HSE06 + spin-orbit coupling predicts that free carriers (electrons) in rock-salt lead polonide has a thermopower at 900 K for a doping level of 1e+18 cm⁻³ of 40 uV/K, a thermopower at 900 K for a doping level of 1e+19 cm⁻³ of 34 uV/K, a thermopower at 900 K for a doping level of 1e+20 cm⁻³ of -28 uV/K and a thermopower at 900 K for a doping level of 1e+21 cm⁻³ of -74 uV/K.
DFT-r2SCAN gives TaFeB4 [P6/mmm] a wavelength at the reflectance minimum of 580 nm and a minimum reflectance of the dip of 51 %.
DFT-r2SCAN predicts that CoGa2Al [Cmcm] has a formation energy per atom of -0.18 eV/atom.
DFT-r2SCAN gives melilite-type strontium magnesium disilicate an electron effective mass for density of states calculations of 0.46 mₑ, a NC (300 K) of 7.8e+18 cm⁻³, a CB1–CB2 separation of 1.74 eV, an effective mass of holes of 4.3 mₑ, a hole density-of-states effective mass of 8.3 mₑ and a valence band effective density of states Nv at 300 K of 6e+20 cm⁻³.
DFT-r2SCAN gives Sc2AuAl3 [R-3m] a stiffness matrix element C11 of 199 GPa, a stiffness matrix element C12 of 51.9 GPa, a stiffness matrix element C13 of 62.8 GPa, a stiffness matrix element C33 of 220 GPa, a stiffness matrix element C44 of 70.3 GPa and a stiffness matrix element C14 of -1.5 GPa.
DFT (LDA) predicts that BaP2O4H4 [Ccce] (uniaxially strained by +1% along [001], zero transverse strain) has a calculated lowest direct band-gap energy E_dir of 4.822 eV.
DFT-PBEsol predicts that the (100) surface of Hf2Sn [I4/mcm] (13.6 Å film) (remark: doubtful) has an average DOS within approximately ±0.2 eV of the Fermi level of 0.621 states/eV per atom.
DFT-r2SCAN predicts that ZrCuAg [P-6m2] has a Vzz(Zr) of 6.62 ×10²¹ V/m², an EFG asymmetry parameter η at the Zr site of 0.00, an absolute value of eQV_zz/h at the zirconium nucleus of 28.2 MHz, a max. NQR freq. (Zr) of 8.45 MHz, a Vzz(Cu) of 4.18 ×10²¹ V/m² and an EFG asymmetry parameter η at the Cu site of 0.00.
r²SCAN+U gives Ni10Re2O17 [P-3] a ρ of 6.15 g/cm³ and an energy relative to the most stable decomposition products of 72 meV/atom.
r²SCAN+rVV10 with HSE06 band edges predicts that ZrSeS/WSi2N4 bilayer has a ΔEc (ZrSeS relative to WSi2N4) of -1.95 eV.
DFT-HSE06 predicts that Sn2ReMoS8 [P3m1] (remark: doubtful: it includes the strain energy of another functional's geometry) has a formation energy per atom of -0.27 eV/atom.
r²SCAN+rVV10 gives ScPt3(100) on cesium azide (110) (remark: this method failed a lab check: work of separation) an interface separation energy of 0.30 J m-2.
PET-OMat-S (machine-learned potential) gives Sc2ZrPd2Pt [Immm] (remark: doubtful: the cell and its end members may not have kept one structure) a ΔH_mix relative to Sc2ZrPt3 (Immm) and Sc2ZrPd3 (Immm) of 13.66 meV/atom.
optB86b-vdW gives ScRuNOF6 [Ima2] a magnetic moment per atom of 0.00 μB per atom.
MACE-MPA-0 (machine-learned potential) predicts that LuAuSi [P6_3mc] has a formation energy per atom of -0.79 eV/atom.
DFT-r2SCAN predicts that ScMgPdGa [F-43m] has a stiffness matrix element C11 of 115 GPa, a stiffness matrix element C12 of 82.6 GPa and a stiffness matrix element C44 of 60.2 GPa.
DFT-PBEsol predicts that Ti3Li [P4/mmm] has a formation energy per atom of 0.16 eV/atom.
DFT-r2SCAN predicts that BaYAuSi3 [Fmmm] has a formation energy per atom of -0.65 eV/atom.
DFT-r2SCAN predicts that lanthanum diphosphide (LaP2) [Cc] has a stiffness matrix element C46 of 2.6 GPa.
DFT-r2SCAN gives YAu2Ga [P6_3/mmc] a Drude plasma energy ħΩ_p of 5.00 eV, an rms band velocity at the Fermi level of 6.32 ×10⁵ m/s, a ρ0λ product of 13.8 ×10⁻¹⁶ Ω m², a lowest free-carrier plasma energy of 4.05 eV, a maximum plasma energy ħω_p of 5.42 eV and a product of bulk resistivity and mean free path (ρ0λ) along the optimal axis of 12.5 ×10⁻¹⁶ Ω m².
an estimate of Ce³⁺'s light (r²SCAN+U ΔSCF and a learned potential's force constants, scaled to measurement) predicts that Sr2Si5N8 [Pmn2_1] has a predicted energy of the 5d–4f luminescence of Ce³⁺ of 2.45 eV.
DFT-r2SCAN predicts that Sr3In2 [C2/c] has a volume-specific absorption cross-section σ_abs/V of a small sphere in H₂O (400–700 nm) of 33 μm²/μm³ and a volume-specific absorption cross-section σ_abs/V of a small sphere in H₂O (700–1350 nm) of 6.5 μm²/μm³.
DFT-PBEsol gives CrMn2Ni [P4/mmm] (remark: doubtful) an average DOS within approximately ±0.2 eV of the Fermi level of 0.902 states/eV per atom, an average band velocity magnitude at EF of 2.077 10⁵ m/s, a spin polarization around the Fermi energy of -50.37 %, a shear modulus (VRH average) of 79.18 GPa, a Hill-averaged Young's modulus of 206.6 GPa and an elastic stiffness constant C11 of 227.5 GPa.
r²SCAN+U predicts that ZnMn2F6 [P4_2/mnm] has an antiferromagnetic ordering temperature of 13 K, a magnetic ordering temperature in the mean-field approximation of 30 K, a Curie–Weiss temperature of -30 K, an energy span of the magnon dispersion of 3.1 meV, a maximum spin-wave velocity of 1.2 km s⁻¹ and a magnon velocity (minimum) of 0.06 km s⁻¹.
r²SCAN+rVV10 gives Cu2PdSiTe4 [I-42m] a centre of gravity of the occupied Te 5s states with respect to the Fermi energy of -11.81 eV, a Te 5p orbital occupancy per atom of 4.4 and a centre of gravity of the occupied Te 5p states with respect to the Fermi energy of -3.45 eV.
DFT-PBEsol predicts that TiNb7 [P4/mmm] has a mean atomic volume of 17.3 Å³/atom.
r²SCAN+rVV10 shifted to the HSE06 gap gives Eu2AtBr3 [P63mc] a n(E ⊥ c) at 589 nm of 1.96 and a refractive index along the c axis at 589 nm of 1.86.
TM predicts that a neutral Zn-site vacancy in IrZnGa4 [I4/mcm] (calculated in a cell of 24 atoms) has an average DOS within approximately ±0.4 eV of the Fermi level of 0.410 states/eV per atom.
r²SCAN+rVV10 shifted to the HSE06 gap predicts that CaZnAsI [R-3m] has a calculated absorption onset relative to the band gap of 0.72 eV, an energy at which direct absorption first reaches 10 per micrometre of 2.97 eV, an α_dir(589 nm) of 0.16 per μm and an ideal solar cell efficiency η (thickness L = 0.5 μm, direct absorption) of 12.3 %.
PBEsol+U gives copper bismuth oxide (Bi2CuO4) [P4/ncc] (remark: without LO-TO splitting) a maximum zone-center phonon frequency (no LO-TO splitting) of 554 cm^-1. Experimentally, Bi2CuO4 (P4/ncc) has a highest zone-centre phonon of 589 cm⁻¹ (film, 700 nm, 295 K, Raman).
DFT-HSE06 predicts that AlHSe [Pnnm] has a calculated direct gap Eg^dir of 4.12 eV and a calculated fundamental gap including spin–orbit effects of 4.04 eV.
DFT-r2SCAN predicts that Y5Ga2Te [I4/mcm] has a Vzz(Ga) of 5.47 ×10²¹ V/m², an EFG asymmetry parameter η at the Ga site of 0.55, an absolute value of eQV_zz/h at the gallium nucleus of 22.6 MHz, a max. NQR freq. (Ga) of 11.9 MHz, a Vzz(Te) of 7.10 ×10²¹ V/m² and an EFG asymmetry parameter η at the Te site of 0.00.